Within HSE06@PBE, antifluorite Li2Se is found to have a computed lowest direct band-gap energy E_dir of 4.439 eV. Within r²SCAN, Ga2GeS5 [Imm2, No. 44] is found to have a mass density of 3.43 g cm⁻³ and an energy relative to the most stable decomposition products of 16 meV per atom. Within PBEsol, CdCN2 [R-3m, No. 166] (at 20 GPa) is found to have a mean atomic volume of 11.2 Å3/atom. Experiment gives CdCN2 (R-3m) at ambient pressure a volume of 13.10 Å³/atom (diffraction). Within PBEsol, Pb4Te3S [Pm-3m, No. 221] is found to have a bulk modulus K of 48 GPa.